B19 TiAu in Pmma, No. 51, +1% biaxial strain in the (001) plane
functional: HSE
spin polarisation near the Fermi level: -20.68 %
largest spin moment on one atom: 1.122 μB
energy relative to the unstrained cell: 2.450 meV/atom
mean in-plane stress, positive in tension: 2.077 GPa
experiment: unstrained TiAu (orthorhombic Pmma): ordered moment 0.15 μB (for Ti, neutron diffraction)

MnCo5 in P4/mmm, (110) surface, 6.9 Å film
functional: HSE03
spin polarisation near the Fermi level: -14.77 %
largest spin moment on one atom: 4.165 μB